crystal; space group; case; theory; remark; bulk resistivity at room temperature [μΩ-cm]; measured
Ti; P6/mmm; +1% uniaxial strain along [1-100], other dimensions held; PBEsol; -; 53.9; unstrained Ti (P63/mmc): resistivity 40 μΩ cm (273 K)
Ba2Pd; R-3m; -; r²SCAN; -; 26.6; -
D022 tantalum trialuminide; I4/mmm; under 3 GPa; r²SCAN; doubtful; 21.1; TaAl3 (I4/mmm) at ambient pressure: resistivity 141.9 μΩ cm
Ti2NbCN2; P3m1; -; r²SCAN; -; 31.7; -
WNb; Pm-3m; -; PBEsol; -; 4.0; -
BaNiSn3; I4mm; -; r²SCAN; -; 20.6; -
NaAlGe; P4/nmm; -; PBEsol; -; 134.1; resistivity 300 μΩ cm (anti-PbFCl type, tetragonal, single crystal, in the basal plane, 300 K, four-terminal resistivity)
LiMgNiIn; F-43m; -; r²SCAN; -; 5.7; -
Ni6SiSb; P4/mmm; -; r²SCAN; -; 22.5; -
body-centered cubic potassium metal; -; -; PBEsol; -; 5.9; resistivity 6.15 μΩ cm (273 K)
rock-salt lanthanum monotelluride; Fm-3m; (111) biaxial strain, ε = -3%; PBEsol; -; 20.4; unstrained LaTe (NaCl type, Fm-3m): resistivity 50 μΩ cm
rock-salt zirconium monocarbide; Fm-3m; (001) biaxial strain, ε = -1.5%; r²SCAN; -; 16.5; unstrained ZrC (fcc, Fm-3m): resistivity 63 μΩ cm (pyrolytic deposit)
rock-salt scandium monoarsenide; -; under 2 GPa; r²SCAN; -; 15.7; ScAs (Fm-3m) at ambient pressure: resistivity 219 μΩ cm (powder, 300 K, four-lead)
D022 niobium trialuminide; I4/mmm; -; PBEsol; doubtful; 21.2; -
NiCuAl3; P3m1; -; PBEsol; -; 4.9; -
NiAs-type PtSn; -; -; PBEsol; -; 7.6; -
BaTaO3; Pm-3m; -; PBEsol; -; 8.7; -
B1 scandium monosulphide; -; +0.75% uniaxial strain parallel to [110]; PBEsol; -; 28.4; unstrained ScS (Fm-3m): resistivity 20 μΩ cm (300 K)
Ta; Im-3m; -; PBEsol; -; 12.4; resistivity 13.5 μΩ cm (298 K)
B2 MgY; -; -; r²SCAN; -; 31.5; -
CsCl-type RuGa; -; (110) biaxial strain, ε = +2%; r²SCAN; -; 13.7; -
gamma-MoC; P-6m2; at 15 GPa; r²SCAN; -; 7.1; MoC (phase not stated) at ambient pressure: resistivity 49 μΩ cm (293 K)
CsCl-type ScCu; -; in the unit cell of ScPt; r²SCAN; -; 26.2; -
NiI (nickel(I) iodide); Fm-3m; -; r²SCAN; -; 17.1; -
φ-AgIn2; I4/mcm; -0.5% biaxial strain in the (001) plane; PBEsol; -; 9.8; -
body-centered tetragonal indium metal; -; +1.2% uniaxial strain parallel to [100]; PBEsol; -; 7.8; unstrained In (I4/mmm): resistivity 8.4 μΩ cm (293 K)
TiTaW2; P4mm; -; PBEsol; -; 17.0; -
HfZrC2; P4/nmm; 2 + 2 superlattice; PBEsol; -; 16.4; -
body-centered cubic molybdenum; -; shear strain of +1.5% between the [110] and [001] directions; r²SCAN; -; 5.4; unstrained Mo (Im-3m): resistivity 5.2 μΩ cm (293 K)
TaGa3; I4/mmm; +2.4% biaxial strain in the (001) plane; PBEsol; -; 39.6; -
MgNbB4; P6/mmm; -; r²SCAN; -; 15.9; -
PdAu; R-3m; -; r²SCAN; -; 3.9; PdAu (alloy, Fm-3m): resistivity 23.53 μΩ cm (293 K, recommended value from a critical evaluation of measurements)